| Crystal | Space group | System | Functional | Remark | Result | observed |
|---|---|---|---|---|---|---|
| delafossite copper aluminum oxide | #166 | temperature: 600 K | DFT-r2SCAN | - | lattice thermal conductivity 25 W/(m K); isotopically pure lattice thermal conductivity 25 W/(m K); lattice thermal conductivity in 100 nm grains 17 W/(m K); lattice thermal diffusivity 6.6 mm²/s; isochoric heat capacity 3.79 MJ/(m³ K); heat capacity weighted anharmonic linewidth percent of frequency 5.4 | - |
| orthorhombic SrCaZnAs2 | #36 | temperature: 600 K | r2SCAN+rVV10 | - | lattice thermal conductivity 1.4 W/(m K); isotopically pure lattice thermal conductivity 1.4 W/(m K); lattice thermal conductivity in 100 nm grains 1.2 W/(m K); lattice thermal diffusivity 0.82 mm²/s; isochoric heat capacity 1.66 MJ/(m³ K); heat capacity weighted anharmonic linewidth percent of frequency 3.7 | - |
| Rh2S3 | Pbcn | at 300 K | DFT-r2SCAN | - | lattice thermal conductivity 21 W/(m K); isotopically pure lattice thermal conductivity 22 W/(m K); lattice thermal conductivity in 100 nm grains 10 W/(m K); lattice thermal diffusivity 9.5 mm²/s; isochoric heat capacity 2.25 MJ/(m³ K); heat capacity weighted anharmonic linewidth percent of frequency 0.41 | - |
| Be3Al2Si6O18 beryl | - | temperature: 600 K | DFT-r2SCAN | - | lattice thermal conductivity 7.7 W/(m K); isotopically pure lattice thermal conductivity 7.8 W/(m K); lattice thermal conductivity in 100 nm grains 5.1 W/(m K); lattice thermal diffusivity 2.6 mm²/s; isochoric heat capacity 2.98 MJ/(m³ K); heat capacity weighted anharmonic linewidth percent of frequency 2.5 | - |
| hexagonal Cu6WSiS8 | #186 | temperature: 600 K | DFT-r2SCAN | - | lattice thermal conductivity 2.5 W/(m K); isotopically pure lattice thermal conductivity 2.5 W/(m K); lattice thermal conductivity in 100 nm grains 1.5 W/(m K); lattice thermal diffusivity 1.1 mm²/s; isochoric heat capacity 2.17 MJ/(m³ K); heat capacity weighted anharmonic linewidth percent of frequency 5.4 | - |
| BiTeI | P3m1 | at 300 K | r2SCAN+rVV10 | - | lattice thermal conductivity 2.3 W/(m K); isotopically pure lattice thermal conductivity 2.3 W/(m K); lattice thermal conductivity in 100 nm grains 1.7 W/(m K); lattice thermal diffusivity 2.2 mm²/s; isochoric heat capacity 1.06 MJ/(m³ K); heat capacity weighted anharmonic linewidth percent of frequency 1.6 | thermal conductivity 1 W/(m K) (polycrystal, 300 K, less the electrons' part, laser flash with Dulong-Petit heat capacity) |
| trigonal sodium hexahydroxyplatinate | #147 | temperature: 300 K | r2SCAN+rVV10 | - | lattice thermal conductivity 3.3 W/(m K); isotopically pure lattice thermal conductivity 3.3 W/(m K); lattice thermal conductivity in 100 nm grains 2.7 W/(m K); isochoric heat capacity 2.69 MJ/(m³ K) | - |
| NdFeO3 | Pnma | at 600 K | r2SCAN+U | - | lattice thermal conductivity (a) 2.7 W/(m K); lattice thermal conductivity (b) 3.4 W/(m K); lattice thermal conductivity (c) 3.4 W/(m K) | - |
| Ca2Cr3O8 | P-1 | at 300 K | r2SCAN+U | - | lattice thermal conductivity (a) 11 W/(m K); lattice thermal conductivity (b) 10 W/(m K); lattice thermal conductivity (c) 9.0 W/(m K) | - |
| rhombohedral erbium oxyfluoride | #166 | temperature: 300 K | DFT-r2SCAN | - | lattice thermal conductivity (a) 7.2 W/(m K); lattice thermal conductivity (b) 7.2 W/(m K); lattice thermal conductivity (c) 5.0 W/(m K) | - |
| CuMnIn4S8 | R3m | at 600 K | DFT-r2SCAN | metallic, and in good metals electrons carry most of the heat; the lattice part leaves out scattering by electrons, so may be too high | lattice thermal conductivity 1.7 W/(m K); isotopically pure lattice thermal conductivity 1.7 W/(m K); lattice thermal conductivity in 100 nm grains 1.3 W/(m K); lattice thermal diffusivity 0.90 mm²/s; isochoric heat capacity 1.90 MJ/(m³ K); heat capacity weighted anharmonic linewidth percent of frequency 6.7 | - |
| orthorhombic barium cuprate | #63 | temperature: 600 K | DFT-r2SCAN | - | lattice thermal conductivity (a) 2.0 W/(m K); lattice thermal conductivity (b) 2.5 W/(m K); lattice thermal conductivity (c) 3.9 W/(m K) | - |
| monoclinic CaAsP | #6 | temperature: 600 K | DFT-r2SCAN | - | lattice thermal conductivity 2.1 W/(m K); isotopically pure lattice thermal conductivity 2.1 W/(m K); lattice thermal conductivity in 100 nm grains 1.7 W/(m K); lattice thermal diffusivity 1.1 mm²/s; isochoric heat capacity 1.87 MJ/(m³ K); heat capacity weighted anharmonic linewidth percent of frequency 3.8 | - |
| hexagonal diamond silicon | #194 | temperature: 600 K | DFT-r2SCAN | - | lattice thermal conductivity (a) 55 W/(m K); lattice thermal conductivity (b) 55 W/(m K); lattice thermal conductivity (c) 47 W/(m K) | - |
| monoclinic FeAu3O6 | #12 | temperature: 300 K | r2SCAN+U | - | lattice thermal conductivity 17 W/(m K); isotopically pure lattice thermal conductivity 17 W/(m K); lattice thermal conductivity in 100 nm grains 10 W/(m K); lattice thermal diffusivity 7.1 mm²/s; isochoric heat capacity 2.43 MJ/(m³ K); heat capacity weighted anharmonic linewidth percent of frequency 1.0 | - |
| orthorhombic CaMg2ZnF8 | #65 | temperature: 300 K | DFT-r2SCAN | - | lattice thermal conductivity 6.3 W/(m K); isotopically pure lattice thermal conductivity 6.4 W/(m K); lattice thermal conductivity in 100 nm grains 5.2 W/(m K); lattice thermal diffusivity 2.2 mm²/s; isochoric heat capacity 2.86 MJ/(m³ K); heat capacity weighted anharmonic linewidth percent of frequency 3.0 | - |
| rhombohedral Sr3TbRhO6 | #167 | temperature: 600 K | DFT-r2SCAN | - | lattice thermal conductivity (a) 2.2 W/(m K); lattice thermal conductivity (b) 2.2 W/(m K); lattice thermal conductivity (c) 3.8 W/(m K) | - |
| tetragonal BaNd2CoS5 | #140 | temperature: 600 K | DFT-r2SCAN | - | lattice thermal conductivity (a) 0.86 W/(m K); lattice thermal conductivity (b) 0.86 W/(m K); lattice thermal conductivity (c) 0.88 W/(m K) | - |
| trirutile magnesium antimonate | - | temperature: 600 K | DFT-r2SCAN | - | lattice thermal conductivity 12 W/(m K); isotopically pure lattice thermal conductivity 13 W/(m K); lattice thermal conductivity in 100 nm grains 7.9 W/(m K); lattice thermal diffusivity 3.7 mm²/s; isochoric heat capacity 3.35 MJ/(m³ K); heat capacity weighted anharmonic linewidth percent of frequency 1.7 | - |
| monoclinic ZnInGeAs3 | #8 | temperature: 300 K | r2SCAN+rVV10 | - | lattice thermal conductivity (a) 13 W/(m K); lattice thermal conductivity (b) 16 W/(m K); lattice thermal conductivity (c) 13 W/(m K) | - |
| tetragonal cerium vanadate | #141 | temperature: 300 K | r2SCAN+U | - | lattice thermal conductivity 7.9 W/(m K); isotopically pure lattice thermal conductivity 7.9 W/(m K); lattice thermal conductivity in 100 nm grains 5.4 W/(m K); lattice thermal diffusivity 3.7 mm²/s; isochoric heat capacity 2.12 MJ/(m³ K); heat capacity weighted anharmonic linewidth percent of frequency 1.8 | - |
| KLaSiSe4 | P21 | at 300 K | r2SCAN+rVV10 | - | lattice thermal conductivity (a) 0.73 W/(m K); lattice thermal conductivity (b) 0.75 W/(m K); lattice thermal conductivity (c) 0.45 W/(m K) | - |
| LiMn4O8 | P212121 | at 300 K | r2SCAN+U | - | lattice thermal conductivity (a) 14 W/(m K); lattice thermal conductivity (b) 14 W/(m K); lattice thermal conductivity (c) 14 W/(m K) | - |
| monoclinic MgZnTe2 | #8 | temperature: 300 K | r2SCAN+rVV10 | - | lattice thermal conductivity (a) 8.4 W/(m K); lattice thermal conductivity (b) 9.2 W/(m K); lattice thermal conductivity (c) 8.0 W/(m K) | - |